Calculated properties

r²SCAN run on NaAgSc₂S₄ in C2/m, no. 12 finished: cell volume per atom = 19.8 Å^3/atom
GGA-PBEsol run on RhPtAl₂ in C2/m, no. 12 finished: K0 = 188 GPa
r²SCAN run on CaIr₃Si₂ in Imma, no. 74 finished: mass density = 11.59 g/cm3, crystal binding energy relative to isolated atoms = 6.35 eV atom⁻¹, DOS at the Fermi level = 0.30 per eV per atom
r²SCAN run on TiAuGa in P6₃/mmc, no. 194 finished: mass density = 10.60 g/cm3, decomposition energy (negative if stable) = 3 meV/atom, crystal binding energy relative to isolated atoms = 4.13 eV atom⁻¹, DOS at the Fermi level = 0.55 per eV per atom
r2SCAN+rVV10 run on Ca₂Pb₃O₈ in R3̄m, no. 166 finished: mass density = 6.99 g/cm3, decomposition energy (negative if stable) = 28 meV/atom, crystal binding energy relative to isolated atoms = 4.57 eV atom⁻¹
GGA-PBE run on bcc elemental rubidium, at 4.5 gigapascals finished: cell volume per atom = 50.5 Å^3/atom [experiment: Rb (Im-3m) at ambient pressure: volume 88.56 Å³/atom (90 K, diffraction)]
PET-MAD, anharmonic (SCPH), on a structure that the potential relaxed and DFT didn't run on rhombohedral lanthanum gallium oxide in R3̄c, no. 167, temperature: 300 finished: static ω_min in the supercell (SCPH, ML potential, T = 300 K) = 36 cm⁻¹, static-limit frequency of the lowest-lying mode that doubles the unit cell, from SCPH at 300 K with a machine-learned force field = 56 cm⁻¹, anharmonicity metric σA (MLFF-based SCPH, T = 300 K) = 0.23, F_vib(300 K, SCPH, MLIP) = 23.5 meV/atom, dynamical stabilization temperature (SCPH, machine-learned potential) = 80 K
SCAN run on fcc lanthanum metal finished: mean density of states in a window of roughly ±0.2 eV centred on EF = 1.702 states/eV per atom, mean Fermi velocity ⟨vF⟩ = 4.693 10⁵ m/s
PET-OMAD-S (machine-learned potential) run on GaAl₂PSb₂ in P3m1, no. 156 finished: stiffness matrix element C44 = 26.13 GPa, isotropic Poisson ratio (VRH) = 0.280, Vickers hardness HV from an empirical formula = 4.491 GPa, longitudinal sound speed in the polycrystalline material = 4.772 km s⁻¹, transverse acoustic velocity vT in polycrystalline form = 2.636 km s⁻¹, elastic Debye temperature θD = 296.2 K
G0W0 from r2SCAN (with r2SCAN's spin-orbit coupling added) run on rubidium metaperiodate in I4₁/amd, no. 141 finished: theoretical min. direct gap (G0W0, incl. SOC) = 6.62 eV, theoretical G₀W₀+SOC gap difference Eg(direct) − Eg(fundamental) = 0.01 eV
r2SCAN+rVV10 run on Rb₃CuO₂I in Fmmm, no. 69 finished: magnetic moment = 0.00 Bohr magnetons per atom
PBE+D3(BJ) run on rhombohedral zinc thioindate, 2D form, thickness 1 layer (remark: doubtful) finished: electron work function = 6.49 eV
r2SCAN, calibrated run on Ca2FeTaO6 in R3, element: Fe finished: ⁵⁷Fe Mössbauer isomer shift δ = 0.50 mm/s
r2SCAN+rVV10 run on RbHfSe₂ in R3̄m, no. 166 finished: minimum ħω_p over polarizations = 1.16 eV, planar-surface αs = 63 %, localized surface plasmon resonance quality factor −ε1/ε2 at 633 nm = 0.00, optical reflectance for 633 nm light = 15 %, visible light transmittance of a 10 nm thick film = 66 %
r²SCAN run on Ti₃CO in P3m1, no. 156 finished: ΔEf = -1.53 eV atom⁻¹
rSCAN run on Lu₂ZrN₂S₂ in P6̄m2, no. 187, in the unit cell of Y₂ZrN₂S₂ finished: theoretical E_gap = 1.13 eV
vdW-DF-cx run on Zn₂TeSe in P4̄m2, no. 115 finished: cell volume per atom = 26.2 Å^3/atom
r2SCAN, of the electrons alone, at long wavelengths run on sodium aluminum molybdate in C2/c, no. 15 finished: RI = 1.772, n_max − n_min = 0.031
GFN1-xTB (tight binding) run on InAlP2 in P3m1, -3% biaxial strain in the (0001) plane finished: cell volume per atom = 22.8 Å^3/atom
GGA-PBE run on sodium metaantimonite in Pca2₁, no. 29 finished: mass density = 3.52 g/cm3, decomposition energy (negative if stable) = -15 meV/atom, crystal binding energy relative to isolated atoms = 3.99 eV atom⁻¹
GGA-PBE run on RbFeSi₂O₆ in Fdd2, no. 43 finished: mass density = 2.81 g/cm3, decomposition energy (negative if stable) = 33 meV/atom, crystal binding energy relative to isolated atoms = 5.61 eV atom⁻¹
GGA-PBE run on MgZn in Pmma, no. 51 (remark: doubtful: it includes the strain energy of another functional's geometry) finished: enthalpy of mixing ΔH_mix with respect to pure P63/mmc zinc and P63/mmc magnesium = -79.39 meV/atom
r²SCAN run on CsTaB2O6 in Pmn21 finished: mass density = 4.90 g/cm3, crystal binding energy relative to isolated atoms = 6.60 eV atom⁻¹
isotropic Eliashberg theory in r2SCAN run on Sc₂BeAl in Fm3̄m, no. 225 finished: superconducting critical temperature Tc (isotropic Migdal–Eliashberg, r2SCAN) = 0.0 K
GGA-PBE run on B1 rubidium fluoride finished: mass density = 3.66 g/cm3, decomposition energy (negative if stable) = -1293 meV/atom, crystal binding energy relative to isolated atoms = 3.62 eV atom⁻¹ [experiment: density 3.8665 g/cm³ (NaCl structure), cohesive energy 171 kcal/mol]
HSE run on ThGe₂O₆ in C2/m, no. 12 finished: theoretical minimum direct energy gap = 5.74 eV, mass density = 7.10 g/cm3, decomposition energy (negative if stable) = 62 meV/atom
r2SCAN+rVV10 run on PbSnS₂ in P4/mmm, no. 123 finished: ΔEf = -0.54 eV atom⁻¹
PET-OMAD run on ScNbGaC in P6₃mc, no. 186 finished: isochoric thermal pressure coefficient γV (ML potential, 300 K) = 3.11 MPa/K
GGA-PBEsol run on Li₃AgCl₄ in R3̄m, no. 166 finished: electron effective mass m* = 0.56 m0
GW (G0W0 from PBE) run on 1T-stannic sulfide, (0001) in-plane biaxial strain of +1% finished: theoretical smallest direct gap = 2.180 eV [experiment: unstrained SnS2 (CdI2 type (C6), P-3m1): smallest direct gap 2.88 eV (direct transition, optical absorption)]
r²SCAN run on TlBa3N3 in P63/m finished: ΔEf = -0.33 eV atom⁻¹
r²SCAN run on orthorhombic caesium lead chloride in Pnma, no. 62 finished: mass density = 4.17 g/cm3, decomposition energy (negative if stable) = -5 meV/atom, crystal binding energy relative to isolated atoms = 3.26 eV atom⁻¹ [experiment: density 4.24 g/cm³ (orthorhombic, 298 K)]